r²SCAN gives ordered Ga0.4Al0.6Sb in Imm2 a lowest zone-center optical phonon frequency (negative if imaginary) of 52.66 1/cm, an isotropically averaged linear thermal expansion coefficient (TEC) at 300 K of 4.993 ppm/°C, a Grüneisen parameter at 300 K of 0.627, a heat capacity at 300 K under constant pressure of 46.36 J/(mol K) and a S at 298.15 K of 69.50 J/(mol K).
PBEsol predicts that MgScIrNi in F-43m has a lowest zone-center optical phonon frequency (negative if imaginary) of 141.0 1/cm, an isotropically averaged linear thermal expansion coefficient (TEC) at 300 K of 10.84 ppm/°C, a Grüneisen parameter at 300 K of 1.749, a heat capacity at 300 K under constant pressure of 94.60 J/(mol K) and a S at 298.15 K of 124.36 J/(mol K).
PBEsol gives ScNiC2 in Amm2 a lowest zone-center optical phonon frequency (negative if imaginary) of 221.9 1/cm, an isotropically averaged linear thermal expansion coefficient (TEC) at 300 K of 8.150 ppm/°C, a Grüneisen parameter at 300 K of 1.400, a heat capacity at 300 K under constant pressure of 74.52 J/(mol K) and a S at 298.15 K of 70.84 J/(mol K).
PET-OMAD-S (machine-learned potential) predicts that HfAu in P4/nmm has a lowest zone-center optical phonon frequency (negative if imaginary) of 95.03 1/cm, an isotropically averaged linear thermal expansion coefficient (TEC) at 300 K of 9.411 ppm/°C, a Grüneisen parameter at 300 K of 1.886, a heat capacity at 300 K under constant pressure of 49.46 J/(mol K) and a S at 298.15 K of 85.40 J/(mol K).
r²SCAN gives NbW in Cmme a lowest zone-center optical phonon frequency (negative if imaginary) of 98.88 1/cm, an isotropically averaged linear thermal expansion coefficient (TEC) at 300 K of 5.471 ppm/°C, a Grüneisen parameter at 300 K of 1.656, a heat capacity at 300 K under constant pressure of 48.32 J/(mol K) and a S at 298.15 K of 64.16 J/(mol K).
PET-OMAD-S (machine-learned potential) predicts that vanadium monoselenide (VSe) in P-6m2 has a lowest zone-center optical phonon frequency (negative if imaginary) of 299.0 1/cm, an isotropically averaged linear thermal expansion coefficient (TEC) at 300 K of 10.60 ppm/°C, an in-plane (⊥ c) coefficient of linear thermal expansion at 300 K of 11.29 ppm/°C, a CTE ∥ c at 300 K of 9.222 ppm/°C, a Grüneisen parameter at 300 K of 1.818 and a heat capacity at 300 K under constant pressure of 46.08 J/(mol K).
PET-OMAD-S (machine-learned potential) gives InAlO3 in R3c a lowest zone-center optical phonon frequency (negative if imaginary) of 140.1 1/cm, an isotropically averaged linear thermal expansion coefficient (TEC) at 300 K of 5.443 ppm/°C, a Grüneisen parameter at 300 K of 0.912, a heat capacity at 300 K under constant pressure of 92.50 J/(mol K) and a S at 298.15 K of 81.50 J/(mol K).
PET-OMAD-S (machine-learned potential) gives Ga4PAs3 in Pm a lowest zone-center optical phonon frequency (negative if imaginary) of 51.87 1/cm, an isotropically averaged linear thermal expansion coefficient (TEC) at 300 K of 6.234 ppm/°C, a Grüneisen parameter at 300 K of 0.722, a heat capacity at 300 K under constant pressure of 184.96 J/(mol K) and a S at 298.15 K of 254.96 J/(mol K).
r²SCAN predicts that Ga4PAs2Sb in P-4m2 has a lowest zone-center optical phonon frequency (negative if imaginary) of 43.45 1/cm, an isotropically averaged linear thermal expansion coefficient (TEC) at 300 K of 6.277 ppm/°C, a Grüneisen parameter at 300 K of 0.806, a heat capacity at 300 K under constant pressure of 185.20 J/(mol K) and a S at 298.15 K of 255.76 J/(mol K).
PBEsol gives ordered Mg0.25Cd0.75 in Pm-3m a lowest zone-center optical phonon frequency (negative if imaginary) of 72.72 1/cm, an isotropically averaged linear thermal expansion coefficient (TEC) at 300 K of 26.44 ppm/°C, a Grüneisen parameter at 300 K of 2.283, a heat capacity at 300 K under constant pressure of 25.93 J/(mol K) and a S at 298.15 K of 45.70 J/(mol K). Experimentally, MgCd3 (P63/mmc) has a heat capacity of 28.24 cal/(mol K) (298 K).
r²SCAN predicts that silver sulfide (Ag2S) in P212121 has a lowest zone-center optical phonon frequency (negative if imaginary) of 19.07 1/cm, an isotropically averaged linear thermal expansion coefficient (TEC) at 300 K of 26.77 ppm/°C, a Grüneisen parameter at 300 K of 2.971, a heat capacity at 300 K under constant pressure of 77.52 J/(mol K) and a S at 298.15 K of 135.69 J/(mol K). In the lab, Ag2S (acanthite, P21/c) shows a linear thermal expansion coefficient of 16.8 10⁻⁶/K (298 K, bulk). In the lab, Ag2S (rhombic, P21/c) shows a standard entropy of 146 J/(mol K) (298 K). In the lab, Ag2S (α) shows a heat capacity of 18.8 cal/(mol K) (273 to 448 K).
PET-OMAD-S (machine-learned potential) predicts that tetragonal scheelite bismuth vanadate (BiVO4) has a lowest zone-center optical phonon frequency (negative if imaginary) of 72.95 1/cm, an isotropically averaged linear thermal expansion coefficient (TEC) at 300 K of 11.84 ppm/°C, a Grüneisen parameter at 300 K of 1.793, a heat capacity at 300 K under constant pressure of 119.22 J/(mol K) and a S at 298.15 K of 138.42 J/(mol K). Measurements on BiVO4 (monoclinic, C2/c) find a linear thermal expansion coefficient of 4.664 10⁻⁶/K (ceramic, 298 to 508 K, dilatometry).